Simulation summary

ordered Sn0.5Ge1.5C (P3m1, trigonal) by LAK (remark: doubtful: it includes the strain energy of another functional's geometry) => ΔEf 0.68 eV atom⁻¹
SnS3 (P3121) by r2SCAN+rVV10 => ΔEf -0.17 eV atom⁻¹
PbNiSe2O8 (R-3, rhombohedral) by r2SCAN+U => ΔEf -1.03 eV atom⁻¹
Rh5Ca2B4 (Fmmm, orthorhombic) by r²SCAN => ΔEf -0.69 eV atom⁻¹
FeCs3F6 (Fm-3m, cubic) by r2SCAN+U => ΔEf -2.92 eV atom⁻¹
Zn2RhBa3 (Pnma, orthorhombic) by r²SCAN => ΔEf -0.27 eV atom⁻¹
TlNa2AsCl6 (R3, rhombohedral) by r2SCAN+rVV10 => ΔEf -1.40 eV atom⁻¹
PbB2Se4 (Pmna, orthorhombic) by HSE06 => ΔEf -0.10 eV atom⁻¹
IrRhMnV (Pmmm, orthorhombic) by r²SCAN => ΔEf -0.45 eV atom⁻¹
ordered Sn0.5Ge0.5F3 (C2/m, monoclinic) by r²SCAN => ΔEf -2.54 eV atom⁻¹
VGa3O7 (R3m, rhombohedral) by HSE06 => ΔEf -2.08 eV atom⁻¹
GaInAu3Ag (P2_1/m, monoclinic) by r²SCAN => ΔEf -0.12 eV atom⁻¹
AgLiCu2Y4C2 (I4/mmm, tetragonal) by PET-OMAD-S (machine-learned potential) => ΔEf -0.13 eV atom⁻¹
CoFe2Mn (R-3m, rhombohedral) by BEEF-vdW => ΔEf 0.16 eV atom⁻¹
ZnLi2GeSe4 (Pmn2_1, orthorhombic) by HSE06 => ΔEf -0.90 eV atom⁻¹
CaPtAs (I41md) by r²SCAN => ΔEf -1.15 eV atom⁻¹
SnMg2GeN4 (Pc, monoclinic) by HSE06 => ΔEf -0.49 eV atom⁻¹
PaAlCoO6 (P312, trigonal) by r2SCAN+U => ΔEf -2.76 eV atom⁻¹
Ca3CoNb2O9 (P21/c) by r2SCAN+U => ΔEf -3.06 eV atom⁻¹
Pt3Ti2 (C2/m, monoclinic) by HSE06 => ΔEf -1.04 eV atom⁻¹
C20H10Br2O5 (Cc, monoclinic) by r2SCAN+rVV10 => ΔEf -0.06 eV atom⁻¹
Zn13Rh (C2/m, monoclinic) by r²SCAN => ΔEf -0.14 eV atom⁻¹
indium monoselenide (InSe) (I4/mmm, tetragonal) by r2SCAN+rVV10 => ΔEf -0.61 eV atom⁻¹; vs expt.: InSe (R3m): formation enthalpy -118 kJ/mol, or -0.6114 eV/atom (powder, 298 K, standard enthalpy from Barin's thermochemical tables)
Zn2Pd4Mg3 (P-3m1, trigonal) by PET-MAD-S 1.6 (machine-learned potential) => ΔEf -0.61 eV atom⁻¹
Sc6Te2Se (C2/m, monoclinic) by r²SCAN => ΔEf -1.00 eV atom⁻¹
AlPdNi2 (P4/mmm, tetragonal) by r²SCAN => ΔEf -0.46 eV atom⁻¹
ordered Sr0.75Ca0.25S (Cmmm, orthorhombic) by r2SCAN+rVV10 => ΔEf -2.47 eV atom⁻¹
Ti5Sn3P (P63/mcm) by r²SCAN => ΔEf -0.67 eV atom⁻¹
RhMgY2O6 (R3, rhombohedral) by r²SCAN => ΔEf -2.75 eV atom⁻¹
TiLiCsF6 (Pbcn, orthorhombic) by r²SCAN => ΔEf -3.53 eV atom⁻¹
CdBiCsTe3 (Cmcm, orthorhombic) by r2SCAN+rVV10 => ΔEf -0.69 eV atom⁻¹
RhIr4Al5 (P4/mmm) by PET-OMat-S (machine-learned potential) => ΔEf -0.98 eV atom⁻¹